Calculated properties

LiFeSi2O6 (P21/c) | r2SCAN+U | cell volume per atom 10.4 Å³ per atom [measured: volume 10.32 Å³/atom (100 K, diffraction)]
Nb (Fddd) | PET-MAD-S 1.6 (machine-learned potential) | cell volume per atom 18.3 Å³ per atom [measured: Nb (Im-3m): volume 18.07 Å³/atom (diffraction)]
SrSiO3 (P212121) | SevenNet-0+D3(BJ) (machine-learned potential) | cell volume per atom 14.3 Å³ per atom [measured: SrSiO3 (C2/c): volume 14.92 Å³/atom (293 K, diffraction)]
orthorhombic Hf3 O1 Si1 (Cmcm), under an applied pressure of 4.5 GPa | r²SCAN | cell volume per atom 15.3 Å³ per atom